zinc selenide/Zn0.4375Mg0.5625S0.6875Te0.3125 heterojunction, (110) orientation, at the in-plane lattice constant of Zn0.25Mg0.75S by HSE06 + SOC => Ec(Zn0.4375Mg0.5625S0.6875Te0.3125) - Ec(ZnSe) 0.207 eV, Ev(ZnSe) - Ev(Zn0.4375Mg0.5625S0.6875Te0.3125) -0.122 eV, theoretical Eg(ZnSe) 2.34 eV, theoretical Eg(Zn0.4375Mg0.5625S0.6875Te0.3125) 2.43 eV
ZnGaAlO4 in Imma, no. 74, zinc-site lithium by r2SCAN with HSE06 band edges (remark: further charges may be stable) => trap level Et − Ev (0/1-) 1.01 eV, trap depth Ec − Et (0/1-) 4.09 eV
Ga2AlP3 in I-4m2, no. 119 by DSH => theoretical band-gap energy 2.32 eV
Sc6Ge2Te3S in C2/m by DFT (r2SCAN) => 44 component of the elastic stiffness tensor in Voigt notation 70.0 GPa, 55 component of the elastic stiffness tensor in Voigt notation 45.4 GPa, 66 component of the elastic stiffness tensor in Voigt notation 40.5 GPa, 15 component of the elastic stiffness tensor in Voigt notation 13.5 GPa, 25 component of the elastic stiffness tensor in Voigt notation -7.7 GPa, 35 component of the elastic stiffness tensor in Voigt notation -6.6 GPa
molybdenum diphosphide in Cmc2_1, no. 36, +1% (100) biaxial strain by hybrid DFT (HSE06) => theoretical band-gap energy 0.00 eV; vs measured: unstrained MoP2 (orthorhombic Cmc21): band gap = 0 eV (metallic, no gap)
C2H2AgN3 in P-1, no. 2 by r2SCAN+rVV10 => VB1–VB2 splitting 0.02 eV
Mg3SOSe in Cc, no. 9 by DFT (r2SCAN) => heat of formation -1.87 eV per atom
Y3ZrPt12 in P4/mmm by DFT (r2SCAN) => electron occupation of the 4d subshell per yttrium atom 2.2, centre of gravity of the occupied Y 4d states with respect to the Fermi energy -3.37 eV, electron occupation of the 4d subshell per zirconium atom 2.9, centre of gravity of the occupied Zr 4d states with respect to the Fermi energy -3.65 eV, electron occupation of the 5d subshell per platinum atom 9.0, centre of gravity of the occupied Pt 5d states with respect to the Fermi energy -3.15 eV
rock-salt niobium carbide by BLYP => incompressibility 274 GPa; vs measured: bulk modulus = 320 GPa (298 K, isothermal)
Ga2Al in Cmmm by DFT (r2SCAN) => heat of formation 0.12 eV per atom
Ca2Si5N8 in Cc, no. 9 by DFT (r2SCAN) => frequency of the highest phonon mode 1135 cm^-1, ωLO,max at Γ 1135 cm^-1, average phonon frequency ⟨ω⟩ 541 cm^-1, Debye temperature from the mean phonon frequency 1038 K, maximum phonon gap width Δω_max 7 cm^-1, energy of zero-point lattice vibrations 100.7 meV/atom
Mg2Ti3O8 in C2/m, no. 12 by DFT (r2SCAN) => ∂Eg/∂p -0.5 meV/GPa, theoretical volumetric deformation potential of the energy gap 0.08 eV, theoretical hydrostatic deformation potential of the lowest direct gap (dE/d ln V) -0.28 eV, hydrostatic bulk modulus 154 GPa
Sr2Ag4Zn3In in P-4m2, no. 115 by DFT (r2SCAN) => 11 component of the elastic stiffness tensor in Voigt notation 69.9 GPa, 12 component of the elastic stiffness tensor in Voigt notation 42.6 GPa, 13 component of the elastic stiffness tensor in Voigt notation 55.5 GPa, 33 component of the elastic stiffness tensor in Voigt notation 75.2 GPa, 44 component of the elastic stiffness tensor in Voigt notation 20.3 GPa, 66 component of the elastic stiffness tensor in Voigt notation 14.1 GPa
YZnIn in P63/mmc by DFT (PBEsol) => mean density of states in a window of roughly ±0.2 eV centred on EF 0.603 states/eV per atom, total-energy difference E − E_C2/m -13.22 meV/atom
Sr2Cu4AuSb3 in P-4m2, no. 115, 121Sb nuclear gamma resonance (NGR) spectrum by DFT (r2SCAN) => mean IS (vs. InSb) 1.24 mm/s
SrCuSF in P4/nmm by DFT (r2SCAN) => root mean square atomic displacement (F, ∥ c, 298 K) 0.102 Å, u_rms,⊥c(F, 298 K) 0.093 Å